Computed values

[r2SCAN+rVV10] Au3La3Sb4 (space group I-43d), at 300 K: lattice heat conductivity = 1.6 W m-1 K-1, isotopically pure lattice thermal conductivity = 1.7 W m-1 K-1, phonon thermal conductivity κph in grains of size 100 nm = 1.0 W m-1 K-1, thermal diffusivity of the lattice = 1.0 mm²/s, constant-volume heat capacity = 1.55 MJ/(m³ K), heat-capacity-weighted anharmonic phonon linewidth as a percentage of frequency = 1.5
[r²SCAN] Mg2Cu3SbO6 (space group R-3c), at 600 K: lattice heat conductivity = 6.4 W m-1 K-1, isotopically pure lattice thermal conductivity = 6.5 W m-1 K-1, phonon thermal conductivity κph in grains of size 100 nm = 4.6 W m-1 K-1, thermal diffusivity of the lattice = 2.0 mm²/s, constant-volume heat capacity = 3.24 MJ/(m³ K), heat-capacity-weighted anharmonic phonon linewidth as a percentage of frequency = 3.1
[r2SCAN+rVV10] ZrSeS (space group P21/m), at 300 K: lattice heat conductivity = 8.1 W m-1 K-1, isotopically pure lattice thermal conductivity = 8.2 W m-1 K-1, phonon thermal conductivity κph in grains of size 100 nm = 4.6 W m-1 K-1, thermal diffusivity of the lattice = 5.1 mm²/s, constant-volume heat capacity = 1.57 MJ/(m³ K), heat-capacity-weighted anharmonic phonon linewidth as a percentage of frequency = 3.6
[r²SCAN] Cr4GeS8 (space group F-43m), at 600 K: lattice heat conductivity = 6.2 W m-1 K-1, isotopically pure lattice thermal conductivity = 6.2 W m-1 K-1, phonon thermal conductivity κph in grains of size 100 nm = 3.7 W m-1 K-1, thermal diffusivity of the lattice = 2.9 mm²/s, constant-volume heat capacity = 2.17 MJ/(m³ K), heat-capacity-weighted anharmonic phonon linewidth as a percentage of frequency = 1.3
[r2SCAN+rVV10] Mg2Sr2Sb3 (space group C2/m), at 300 K: lattice thermal conductivity κL in the a direction = 1.8 W m-1 K-1, κL along b = 2.6 W m-1 K-1, phonon thermal conductivity parallel to c = 2.1 W m-1 K-1
[r²SCAN] 6H-SiC, at 300 K: lattice heat conductivity = 370 W m-1 K-1, isotopically pure lattice thermal conductivity = 420 W m-1 K-1, phonon thermal conductivity κph in grains of size 100 nm = 86 W m-1 K-1, thermal diffusivity of the lattice = 170 mm²/s, constant-volume heat capacity = 2.14 MJ/(m³ K), heat-capacity-weighted anharmonic phonon linewidth as a percentage of frequency = 0.13; vs expt.: thermal conductivity = 4.9 W/(cm K) (6H, 293 K, doping 1e17 cm-3)
[r²SCAN] La4N2S3 (space group Pnnm), at 300 K: lattice thermal conductivity κL in the a direction = 2.1 W m-1 K-1, κL along b = 2.3 W m-1 K-1, phonon thermal conductivity parallel to c = 6.1 W m-1 K-1
[r²SCAN] MoHgO4 (space group C2/c), at 600 K: lattice heat conductivity = 1.6 W m-1 K-1, isotopically pure lattice thermal conductivity = 1.6 W m-1 K-1, phonon thermal conductivity κph in grains of size 100 nm = 1.4 W m-1 K-1, thermal diffusivity of the lattice = 0.57 mm²/s, constant-volume heat capacity = 2.76 MJ/(m³ K), heat-capacity-weighted anharmonic phonon linewidth as a percentage of frequency = 5.6
[r²SCAN] AuCrS2 (space group R-3m), at 300 K: lattice thermal conductivity κL in the a direction = 22 W m-1 K-1, κL along b = 22 W m-1 K-1, phonon thermal conductivity parallel to c = 32 W m-1 K-1
[r²SCAN] stannite SnCoCu2Se4, at 300 K: lattice thermal conductivity κL in the a direction = 7.8 W m-1 K-1, κL along b = 7.8 W m-1 K-1, phonon thermal conductivity parallel to c = 6.8 W m-1 K-1; vs expt.: thermal conductivity = 1.6 W/(m K) (polycrystal, 97% dense, 298 K, laser flash with Dulong-Petit heat capacity)
[r²SCAN] CaSnO3 (space group R-3), at 600 K: lattice thermal conductivity κL in the a direction = 6.6 W m-1 K-1, κL along b = 6.6 W m-1 K-1, phonon thermal conductivity parallel to c = 4.6 W m-1 K-1
[r2SCAN+U] NiP2O6 (space group C2/c), at 600 K: lattice heat conductivity = 1.6 W m-1 K-1, isotopically pure lattice thermal conductivity = 1.6 W m-1 K-1, phonon thermal conductivity κph in grains of size 100 nm = 1.5 W m-1 K-1, thermal diffusivity of the lattice = 0.53 mm²/s, constant-volume heat capacity = 3.03 MJ/(m³ K), heat-capacity-weighted anharmonic phonon linewidth as a percentage of frequency = 5.5